First-principles data

Within HSE06, LiAgSiF6 (space group P-31c) is found to have a computed direct band gap of 5.40 eV and a computed band gap in the presence of spin-orbit coupling of 5.31 eV.
Within HSE06, La2NiO4 (space group P42/ncm) is found to have a computed direct band gap of 3.88 eV.
Within HSE06, Cs3Mg2SnCl9 (space group P-3m1) is found to have a computed direct band gap of 4.45 eV, a computed band gap in the presence of spin-orbit coupling of 3.93 eV and a computed spin-orbit-corrected direct band-gap energy of 4.39 eV.
orthorhombic calcium hafnium oxide was studied in r²SCANh, where its computed direct band gap equals 5.94 eV, its calculated density equals 7.00 g cm⁻³ and its energy relative to the most stable decomposition products equals -38 meV per atom.
Within HSE06, AcCuOS (space group P4/nmm) is found to have a computed direct band gap of 2.82 eV, a computed band gap in the presence of spin-orbit coupling of 2.78 eV and a computed spin-orbit-corrected direct band-gap energy of 2.78 eV.
RbSn2VF8 (space group P-1) was studied in HSE06, where its computed direct band gap equals 3.32 eV and its computed band gap in the presence of spin-orbit coupling equals 3.26 eV.
Within HSE06, Rb2PaUSe6 (space group Fm-3m) is found to have a computed direct band gap of 1.05 eV.
Within HSE06, Zr4O7(O2) (space group P1) is found to have a computed direct band gap of 5.11 eV.
Within HSE06, P4S6 (tetraphosphorus hexasulfide) (space group P21/m) is found to have a computed direct band gap of 3.10 eV.
Within HSE06, RaBe2As2 (space group I4/mmm) is found to have a computed direct band gap of 1.05 eV and a computed band gap in the presence of spin-orbit coupling of 0.71 eV.
Within HSE06, NiCr3(OH)6Cl2 (space group R-3m) is found to have a computed direct band gap of 3.80 eV.
Within HSE06, BN (space group P63/mmc) is found to have a computed direct band gap of 5.42 eV. When BN (hexagonal (layered), P63/mmc) is measured, the smallest direct gap is 6.42 eV (film, 300 K, photocurrent excitation spectroscopy).
Within HSE06, Li2Be2S3 (space group C2/c) is found to have a computed direct band gap of 4.90 eV and a computed band gap in the presence of spin-orbit coupling of 4.70 eV.
Within HSE06, BaCu2F8 (space group I-4) is found to have a computed direct band gap of 4.05 eV and a computed band gap in the presence of spin-orbit coupling of 4.01 eV.
C7H5I2O2Re (space group C2/m) was studied in HSE06, where its computed direct band gap equals 2.95 eV, its computed band gap in the presence of spin-orbit coupling equals 2.78 eV and its computed spin-orbit-corrected direct band-gap energy equals 2.84 eV.
Within HSE06, spinel cadmium indium oxide (space group Fd-3m) is found to have a computed direct band gap of 2.62 eV, a calculated density of 6.95 g cm⁻³ and an energy relative to the most stable decomposition products of -37 meV per atom. Measurements on it find a density of 6.92 g/cm³ (spinel, powder).
Within r²SCAN+U, CePu2O6 (space group P-3m1) is found to have a computed direct band gap of 1.68 eV and a computed band gap in the presence of spin-orbit coupling of 1.34 eV.
ZrSnO4 (space group Cmmm) was studied in HSE06, where its computed direct band gap equals 3.89 eV and its computed band gap in the presence of spin-orbit coupling equals 3.90 eV.
Tl2HgCl2 (space group Cmcm) was studied in HSE06, where its computed direct band gap equals 1.62 eV, its computed band gap in the presence of spin-orbit coupling equals 1.18 eV and its computed spin-orbit-corrected direct band-gap energy equals 1.35 eV.
Rb3MgCl5 (space group I4/mcm) was studied in HSE06, where its computed direct band gap equals 5.93 eV and its computed band gap in the presence of spin-orbit coupling equals 5.85 eV.
Within HSE06, InS2BrO8 (space group C2/m) is found to have a computed direct band gap of 3.96 eV and a computed band gap in the presence of spin-orbit coupling of 3.96 eV.
Within HSE06, wülfingite (zinc dihydroxide) is found to have a computed direct band gap of 4.91 eV.
weberite-type La3TaO7 (space group Cmcm) was studied in r²SCAN, where its computed direct band gap equals 4.11 eV and its computed band gap in the presence of spin-orbit coupling equals 3.95 eV. In the lab, it shows a band gap of 4.6 eV (orthorhombic weberite).
Within r²SCAN0, HgF (dimercury difluoride) (space group I4/mmm) is found to have a computed direct band gap of 4.77 eV.
Within HSE06, Li2FeSiS4 (space group Pmn21) is found to have a computed direct band gap of 3.49 eV.
AgMg2GaSe4 (space group I-42m) was studied in HSE06, where its computed direct band gap equals 2.49 eV.
Within HSE06, TmAlO3 (space group Pnma) (remark: 4f levels left out) is found to have a computed direct band gap of 7.91 eV.
Within HSE06, LaTiO3 (space group R-3c) is found to have a computed direct band gap of 2.43 eV. In experiments on LaTiO3 (orthorhombic perovskite, Pnma), the band gap is 0.2 eV (Mott gap).
Within HSE06, perovskite ErGaO3 (remark: 4f levels left out) is found to have a computed direct band gap of 5.82 eV and a computed band gap in the presence of spin-orbit coupling of 5.80 eV.
LiRaVF6 (space group C2) was studied in HSE06, where its computed direct band gap equals 3.74 eV and its computed band gap in the presence of spin-orbit coupling equals 3.74 eV.
LaF3 (space group P63/mmc) was studied in HSE06, where its computed direct band gap equals 9.48 eV and its computed band gap in the presence of spin-orbit coupling equals 9.37 eV. In experiments on LaF3 (P-3c1), the band gap is 9.7 eV.
Within HSE06, CaNb2O6 (space group Pbcn) is found to have a computed direct band gap of 5.42 eV and a computed band gap in the presence of spin-orbit coupling of 5.33 eV.